Calculated properties

When Sc2ZrZn5 (space group I4/mmm) is calculated with r²SCAN, the dip position in the reflection spectrum is 440 nm and the dip reflectivity R_dip is 48 %.
We ran r²SCAN on Mg5Ag4In4 (space group I4/m) and found that its volume is 21.3 A^3/atom.
When the (0001) surface of LiDySn (space group P63mc) (ending in half a plane of Dy over 3 Li) is calculated with r²SCAN, the workfunction is 2.18 eV.
When NiPS3 (space group C2/m) is calculated with r2SCAN+rVV10, the computed smallest direct band-gap energy Eg,dir is 1.64 eV. In experiments on NiPS3 (C2/m), the optical gap is 1.8 eV (roughly, the onset of absorption above weak d–d peaks, between 10 and 400 K, by spectroscopic ellipsometry, on a single crystal).